At the r²SCAN level, BaAl2O4 (space group Ima2) shows a net spin moment of 0.0 Bohr magnetons per atom.
At the r²SCAN level, D03 Fe3Ge shows a V/N of 12 A^3/atom. Measurements on Fe3Ge (P63/mmc) find a volume of 12.21 Å³/atom (diffraction).
At the GGA-PBEsol level, the Sb_{Te} defect (next to 3 Ge and 3 Sn) in Sn2GeSeTe2 (space group P3m1) (1 in 8) shows a lattice constant a of 4.225 Å, a lattice parameter c of 10.73 Å, an average distance from the dopant site to its 6 nearest neighbors of 2.984 Å and a relative change in volume per atom of -1.009 %.
According to PBEsol, fully quasi-harmonic, GaAl7 (space group P4/mmm) has a PBEsol orientation-averaged coefficient of linear thermal expansion α at room temperature in the full quasiharmonic approximation of 26.1 10⁻⁶/K.
According to r2SCAN's bands fitted to HSE06's (with spin-orbit coupling), CuH (space group P63mc) has a band gap (+) or band overlap (−) of the band structure used, in HSE06 with SOC of 1.46 eV.
At the r2SCAN+rVV10 level, Cs2BiInBr6 (space group R-3) shows a formation energy of -1.3 eV per atom.
According to r²SCAN, ScRhPtZn (space group F-43m) has a ρ of 11.17 g cm⁻³, a cohesive energy per atom of 5.10 eV per atom and a density of states at the Fermi energy of 0.36 per eV per atom.
At the r²SCAN level, SrIr2As2 (space group I4/mmm) (no spin) shows a V/N of 20 A^3/atom.
At the GGA-PBE level, Li5Y3Al2Si4 (space group Immm) shows a calculated E_g of 0.0 eV.
At the PET-MAD-S 1.6 (machine-learned potential) level, BeZnSeTe (space group P3m1) shows a formation energy of -0.7 eV per atom.
According to PBEsol, on the structure from r2SCAN, Ca2BN2(N3) (space group R-3m) has an electronic dielectric constant calculated with PBEsol of 3.44.
According to r2SCAN+rVV10, CsSrGaH6 (space group F-43m) has a net spin moment of 0.0 Bohr magnetons per atom.
According to a fit to the RPA's screening (on r2SCAN's bands), Rb2NaBiBr6 (space group Fm-3m) has a range-separation parameter of 1.13 Å⁻¹.
At the PBE+D3(BJ) level, a sheet of SnSSe (space group Cm) (2 layers) shows a cleaving energy of 0.3 J m⁻².
According to r2SCAN+rVV10, RbLiLu2S4 (space group R-3m) (gap: HSE06, wavelength: 589, thickness: 500) has a calculated E_P at the smallest direct gap of 0.00 eV.
At the GGA-PBE level, MnGaSi (space group P4/nmm) shows a net spin moment of 0.5 Bohr magnetons per atom.
At the r2SCAN+U level, K2CuMoF6 (space group P21/c) (remark: the magnetic order is undecided) shows a net spin moment of 0.3 Bohr magnetons per atom.
According to r²SCAN, UPtGe (space group I41md) has a net spin moment of 0.0 Bohr magnetons per atom.
At the PET-MAD-S 1.6+D3(BJ) (machine-learned potential) level, rock salt CaO (+1.6% uniaxial strain along [111]) shows a V/N of 14 A^3/atom. In the lab, unstrained CaO (Fm-3m) shows a volume of 13.91 Å³/atom (diffraction).
According to GGA-PBEsol, RbYS2 (space group R-3m) (-3% biaxial strain in the (0001) plane) has a lattice constant a of 3.896 Å, a lattice parameter c of 23.08 Å, a ρ of 3.915 g cm⁻³, a ⟨d_NN⟩ of 2.844 Å, a min. S–1NN distance of 2.712 Å and a longest S bond length in the first coordination shell of 2.712 Å. In the lab, unstrained RbYS2 (R-3m) shows a = 4.044, c = 22.827 Å (302 K, diffraction).
According to r2SCAN+U, BaV6O12 (space group I4/m) (remark: the magnetic order is undecided) has a maximum local magnetic moment of 1.44 μB, a μ_0M of 0.42 T and an energy of the lowest non-ferromagnetic order relative to the ferromagnetic state of 0.0 meV per magnetic atom.
According to HSE, CoSc4Cl5 (space group C2/m) has a calculated direct band gap of 1.04 eV.
According to HSE, Rb2CaSnPo4 (space group P2/m) has a calculated E_g of 0.0 eV.
According to r2SCAN+U, Ni4CoO5 (space group I4/m) has a formation energy of -1.2 eV per atom.
According to r²SCAN, rock salt ScS (space group Fm-3m) has a V/N of 18 A^3/atom. Experimentally, it has a volume of 17.23 Å³/atom (diffraction).
At the GGA-PBEsol level, cubic KZnF3 (remark: doubtful) shows a hole eff. mass (directional harmonic avg.) of 1.084 mₑ.
According to r²SCAN, the (10-12) surface of Hf3Nb2Ga3 (space group P63/mcm) has a surface energy σ of 2.3 J m⁻².
According to VASP (PBEsol), Ge, doped with 10^16 cm⁻³ Ga, grown at 900 °C has a log10 p (cm^-3) of 18.78.
According to GGA-PBEsol, wurtzite ZnO (space group P63mc) (+2% biaxial strain in the (0001) plane, other dimensions held) has a conduction-band effective mass of 0.13 mₑ. As measured, unstrained ZnO (wurtzite, P63mc) has an electron mass of 0.27 m_e.
At the GGA-PBEsol level, L10 AuCu (space group P4/mmm) (at 12 GPa) shows a bulk modulus B of 233 GPa. As measured, AuCu (alloy, Fm-3m) at ambient pressure has a bulk modulus of 163 GPa ((C11+2C12)/3 from measured elastic constants).
At the PBE0@PBE level, a sheet of SnZnS2 (space group R3m) (2 layers) (remark: doubtful) shows a CBM depth below vacuum of 3.8 eV.
At the r2SCAN+U level, NiV2O6 (space group P42/mnm) shows a ρ of 4.84 g cm⁻³ and a formation energy ΔE_cp relative to the most competing phases of 94 meV per atom.